Calculated properties

Within r²SCAN+U, Sn2MnSr2O8 (C2/m) is found to have a magnitude of e²qQ/h at the Mn site of 20.8 MHz, a frequency of the uppermost Mn NQR line of 6.06 MHz, an electric field gradient (EFG) V_zz at tin nuclei of 10.3 ×10²¹ V/m² and an asymmetry parameter of the electric field gradient at Sn of 0.53.

Within r2SCAN meta-GGA, CuTi2Zr (Immm) is found to have a magnitude of e²qQ/h at the Ti site of 9.69 MHz, a frequency of the uppermost Ti NQR line of 1.87 MHz, an electric field gradient (EFG) V_zz at copper nuclei of -0.84 ×10²¹ V/m², an asymmetry parameter of the electric field gradient at Cu of 0.33, a magnitude of e²qQ/h at the Cu site of 4.47 MHz and a frequency of the uppermost Cu NQR line of 2.28 MHz.

Ruddlesden–Popper Ta2SrLi2O7 (I4/mmm) was studied in r2SCAN meta-GGA, where its magnitude of e²qQ/h at the Sr site equals 2.47 MHz, its frequency of the uppermost Sr NQR line equals 0.411 MHz, its electric field gradient (EFG) V_zz at tantalum nuclei equals -10.7 ×10²¹ V/m², its asymmetry parameter of the electric field gradient at Ta equals 0.00, its magnitude of e²qQ/h at the Ta site equals 818 MHz and its frequency of the uppermost Ta NQR line equals 175 MHz.

Sr2ScPaS6 (P21/c) was studied in r²SCAN+rVV10, where its magnitude of e²qQ/h at the Sc site equals 4.66 MHz, its frequency of the uppermost Sc NQR line equals 0.994 MHz, its electric field gradient (EFG) V_zz at protactinium nuclei equals 6.52 ×10²¹ V/m² and its asymmetry parameter of the electric field gradient at Pa equals 0.94.

Within r2SCAN meta-GGA, Co2Mn5Cr (I4/mmm) is found to have a magnitude of e²qQ/h at the Co site of 17.8 MHz and a frequency of the uppermost Co NQR line of 3.70 MHz.

Within r2SCAN meta-GGA, GaCuMn4C2 (P-6m2) is found to have a magnitude of e²qQ/h at the Ga site of 40.4 MHz, a frequency of the uppermost Ga NQR line of 20.2 MHz, an electric field gradient (EFG) V_zz at carbon nuclei of 0.34 ×10²¹ V/m² and an asymmetry parameter of the electric field gradient at C of 0.00.

GaZnBa (C2/m) was studied in r2SCAN meta-GGA, where its magnitude of e²qQ/h at the Zn site equals 14.3 MHz, its frequency of the uppermost Zn NQR line equals 4.12 MHz, its electric field gradient (EFG) V_zz at gallium nuclei equals 2.70 ×10²¹ V/m², its asymmetry parameter of the electric field gradient at Ga equals 0.54, its magnitude of e²qQ/h at the Ga site equals 11.2 MHz and its frequency of the uppermost Ga NQR line equals 5.85 MHz.

AlZnZr4N2 (P-6m2) was studied in r2SCAN meta-GGA, where its magnitude of e²qQ/h at the Al site equals 17.9 MHz, its frequency of the uppermost Al NQR line equals 5.36 MHz, its electric field gradient (EFG) V_zz at nitrogen nuclei equals -0.26 ×10²¹ V/m², its asymmetry parameter of the electric field gradient at N equals 0.00, its magnitude of e²qQ/h at the N site equals 0.129 MHz and its frequency of the uppermost N NQR line equals 0.096 MHz.

Within r2SCAN meta-GGA, Au4TiSc (P4/mmm) is found to have a magnitude of e²qQ/h at the Ti site of 3.62 MHz and a frequency of the uppermost Ti NQR line of 0.776 MHz.

Within r2SCAN meta-GGA, BaCuSi2O6 (I4/mmm) is found to have a magnitude of e²qQ/h at the Cu site of 14.5 MHz, a frequency of the uppermost Cu NQR line of 7.26 MHz, an electric field gradient (EFG) V_zz at silicon nuclei of -3.14 ×10²¹ V/m² and an asymmetry parameter of the electric field gradient at Si of 0.65.

Within r²SCAN+U, LiCoAlF6 (P42nm) is found to have a magnitude of e²qQ/h at the Co site of 102 MHz, a frequency of the uppermost Co NQR line of 21.7 MHz, an electric field gradient (EFG) V_zz at aluminum nuclei of 0.40 ×10²¹ V/m², an asymmetry parameter of the electric field gradient at Al of 0.93, a magnitude of e²qQ/h at the Al site of 1.43 MHz and a frequency of the uppermost Al NQR line of 0.384 MHz.

Within r²SCAN+rVV10, C13H8Br3CuN2O (Pc) is found to have a magnitude of e²qQ/h at the O site of 8.82 MHz and a frequency of the uppermost O NQR line of 2.59 MHz.

LaK2CsBr6 (R3) was studied in r²SCAN+rVV10, where its magnitude of e²qQ/h at the La site equals 5.26 MHz and its frequency of the uppermost La NQR line equals 1.13 MHz.

Within r2SCAN meta-GGA, Ga3CrSc2 (P6_3/mmc) is found to have a magnitude of e²qQ/h at the Cr site of 4.16 MHz, a frequency of the uppermost Cr NQR line of 2.08 MHz, an electric field gradient (EFG) V_zz at gallium nuclei of -7.97 ×10²¹ V/m², an asymmetry parameter of the electric field gradient at Ga of 0.04, a magnitude of e²qQ/h at the Ga site of 32.9 MHz and a frequency of the uppermost Ga NQR line of 16.5 MHz.

Within r2SCAN meta-GGA, InCu2Ba (R-3m) is found to have a magnitude of e²qQ/h at the Cu site of 32.4 MHz, a frequency of the uppermost Cu NQR line of 16.2 MHz, an electric field gradient (EFG) V_zz at indium nuclei of 13.0 ×10²¹ V/m², an asymmetry parameter of the electric field gradient at In of 0.00, a magnitude of e²qQ/h at the In site of 243 MHz and a frequency of the uppermost In NQR line of 40.5 MHz.

Al3PdLa (Pnma) was studied in r2SCAN meta-GGA, where its magnitude of e²qQ/h at the Pd site equals 25.6 MHz and its frequency of the uppermost Pd NQR line equals 7.53 MHz.

Within r2SCAN meta-GGA, MgIr2In2 (Immm) is found to have a magnitude of e²qQ/h at the In site of 191 MHz and a frequency of the uppermost In NQR line of 31.8 MHz.

BaMoO4 (Pnma) was studied in r2SCAN meta-GGA, where its magnitude of e²qQ/h at the Mo site equals 1.25 MHz and its frequency of the uppermost Mo NQR line equals 0.350 MHz. In experiments on BaMoO4 (I41/a), the quadrupole coupling is 1.68 MHz (for Mo, for ⁹⁵Mo).

Within r2SCAN meta-GGA, Ti5MoBi2 (I4/mmm) is found to have a magnitude of e²qQ/h at the Bi site of 12.4 MHz and a frequency of the uppermost Bi NQR line of 2.07 MHz.

Within r2SCAN meta-GGA, Al8Pd4Ca (I4/mmm) is found to have a magnitude of e²qQ/h at the Pd site of 86.1 MHz and a frequency of the uppermost Pd NQR line of 25.6 MHz.

Au2MnMg (P4/mmm) was studied in r2SCAN meta-GGA, where its magnitude of e²qQ/h at the Mn site equals 5.47 MHz and its frequency of the uppermost Mn NQR line equals 1.64 MHz.

TiGaGe (Cmcm) was studied in r2SCAN meta-GGA, where its magnitude of e²qQ/h at the Ga site equals 3.91 MHz, its frequency of the uppermost Ga NQR line equals 1.96 MHz, its electric field gradient (EFG) V_zz at germanium nuclei equals 14.3 ×10²¹ V/m², its asymmetry parameter of the electric field gradient at Ge equals 0.35, its magnitude of e²qQ/h at the Ge site equals 67.7 MHz and its frequency of the uppermost Ge NQR line equals 11.2 MHz.

Zr3Co2IrGa3 (P-62m) was studied in r2SCAN meta-GGA, where its magnitude of e²qQ/h at the Co site equals 92.0 MHz, its frequency of the uppermost Co NQR line equals 19.7 MHz, its electric field gradient (EFG) V_zz at gallium nuclei equals 3.82 ×10²¹ V/m², its asymmetry parameter of the electric field gradient at Ga equals 0.03, its magnitude of e²qQ/h at the Ga site equals 15.8 MHz and its frequency of the uppermost Ga NQR line equals 7.90 MHz.

Within r2SCAN meta-GGA, Pd2Pt3Ga2 (C2/m) is found to have a magnitude of e²qQ/h at the Ga site of 20.4 MHz and a frequency of the uppermost Ga NQR line of 10.6 MHz.